Simulation summary

crystal; symmetry; case; functional; result; experiment
AlCo2Ga; Fm-3m; -; PBEsol+DMFT; electronic heat capacity coefficient γ 5.408 mJ/(mol K²); -
Sc₂CoGa; P4/mmm; -; PBEsol+DMFT; electronic heat capacity coefficient γ 12.448 mJ/(mol K²); -
Ti2TaP6TeO24; R3; -; r²SCAN, harmonic, at constant volume; harmonic heat capacity at 298 K by r2SCAN 547 J/(mol K); -
shcherbinaite (V₂O₅); -; -; r²SCAN+rVV10; "static bulk modulus 48 GPa; heat capacity at constant pressure at 300 K 125.3 J/(mol K); specific heat at 300 K 0.689 J/(g K)"; bulk modulus = 50 GPa, heat capacity = 125.1 J/(mol K) (289.5 K, powder compressed into pellets)
CsZnIn₂As₃; P4₂/mmc; -; r²SCAN+rVV10, harmonic, at constant volume; harmonic heat capacity at 298 K by r2SCAN 168.0 J/(mol K); -
Ca3Pd3Ga2; Cmcm; -; DFT (r2SCAN); "energy above hull 46 meV/atom; cohesive energy 3.78 eV/atom; states at Fermi level 0.51 per eV per atom; unenhanced Sommerfeld coefficient 9.68 mJ/(mol K²); density 5.63 g/cm³"; -
CaY2Ni4Ga2; C2/m; -; DFT (r2SCAN); "energy above hull 14 meV/atom; cohesive energy 4.35 eV/atom; states at Fermi level 0.62 per eV per atom; unenhanced Sommerfeld coefficient 13.05 mJ/(mol K²); density 6.09 g/cm³"; -
L10 VRh; -; +3.38% shear, axes [110] and [001]; PBEsol+DMFT; electronic heat capacity coefficient γ 7.218 mJ/(mol K²); -
Cs₂HgSiTe₄; C2; -; r²SCAN+rVV10, harmonic, at constant volume; harmonic heat capacity at 298 K by r2SCAN 192.8 J/(mol K); -
Pt₇Ni₂; P-31m; +2.4% (11-20) biaxial strain; PBEsol+DMFT; electronic heat capacity coefficient γ 61.713 mJ/(mol K²); -
BaZn4Sn12; Im-3; -; DFT (r2SCAN); "energy above hull 135 meV/atom; cohesive energy 2.78 eV/atom; states at Fermi level 0.41 per eV per atom; unenhanced Sommerfeld coefficient 16.3 mJ/(mol K²); density 6.73 g/cm³; formation energy with spin-orbit coupling -0.009 eV/atom"; -
BaCaNi3; P3m1; -; r²SCAN+rVV10; "energy above hull 62 meV/atom; cohesive energy 3.85 eV/atom; states at Fermi level 0.64 per eV per atom; unenhanced Sommerfeld coefficient 7.60 mJ/(mol K²); density 4.79 g/cm³"; -
RuCo4NiAl2; R-3m; -; PBEsol+DMFT; electronic heat capacity coefficient γ 116.96 mJ/(mol K²); -
MgRuAs; P-62m; -; DFT (r2SCAN); "energy above hull 81 meV/atom; cohesive energy 4.06 eV/atom; states at Fermi level 0.31 per eV per atom; unenhanced Sommerfeld coefficient 2.22 mJ/(mol K²); density 7.12 g/cm³"; -
CeAcVN4; Cmcm; -; DFT (r2SCAN); "energy above hull 41 meV/atom; cohesive energy 5.86 eV/atom; states at Fermi level 0.07 per eV per atom; unenhanced Sommerfeld coefficient 1.05 mJ/(mol K²); density 8.06 g/cm³; formation energy with spin-orbit coupling -1.390 eV/atom"; -
Mg3Al2Si3O12; Ia-3d; -; r²SCAN, harmonic; "ratio of the lowest phonon gap's upper edge to its lower (1 if there is no gap) by r2SCAN 1.21; zero-point energy by r2SCAN 90.0 meV per atom; vibrational entropy at 298 K by r2SCAN 268 J/(mol K)"; standard entropy = 266.4 J/(mol K) (298.15 K, evaluated table of thermochemical data)
Ta₂V₄C₃P₃; C2/c; -; DFT (r2SCAN); "energy above hull 23 meV/atom; cohesive energy 6.42 eV/atom; states at Fermi level 0.43 per eV per atom; unenhanced Sommerfeld coefficient 12.2 mJ/(mol K²); density 8.07 g/cm³; formation energy with spin-orbit coupling -0.784 eV/atom"; -
VSeS; Pm; constrained to the TaSeS lattice; PBEsol+DMFT; electronic heat capacity coefficient γ 16.614 mJ/(mol K²); -
Fe2Pt; Immm; -; DFT (r2SCAN); "energy above hull 32 meV/atom; cohesive energy 5.22 eV/atom; states at Fermi level 0.55 per eV per atom; unenhanced Sommerfeld coefficient 3.87 mJ/(mol K²); density 12.71 g/cm³; formation energy with spin-orbit coupling -0.212 eV/atom"; -
Ca3Al2GeAs; Imm2; -; a learned potential, harmonic, on a structure that the potential relaxed and DFT didn't; "ratio of the lowest phonon gap's upper edge to its lower (1 if there is no gap) by a learned potential 1.17; zero-point energy by a learned potential 32.2 meV per atom; vibrational entropy at 298 K by a learned potential 231.7 J/(mol K)"; -
(110)-oriented Ti₂TaZn surface; P4/mmm; film thickness 9.1 Å; PBEsol+DMFT; electronic heat capacity coefficient γ 14.496 mJ/(mol K²); -
Ba₂MgIn₃; Fmmm; -; DFT (r2SCAN); "energy above hull 58 meV/atom; cohesive energy 2.65 eV/atom; states at Fermi level 0.37 per eV per atom; unenhanced Sommerfeld coefficient 5.22 mJ/(mol K²); density 5.19 g/cm³"; -
TiTaMnRh; P4mm; -; DFT (r2SCAN); "energy above hull 73 meV/atom; cohesive energy 5.74 eV/atom; states at Fermi level 0.77 per eV per atom; unenhanced Sommerfeld coefficient 7.20 mJ/(mol K²); density 11.16 g/cm³; formation energy with spin-orbit coupling -0.414 eV/atom"; -
LiPb₂PtO₆; P2₁/c; -; DFT (r2SCAN); "energy above hull 14 meV/atom; cohesive energy 4.11 eV/atom; states at Fermi level 0.23 per eV per atom; unenhanced Sommerfeld coefficient 5.4 mJ/(mol K²); density 9.73 g/cm³; formation energy with spin-orbit coupling -1.067 eV/atom"; -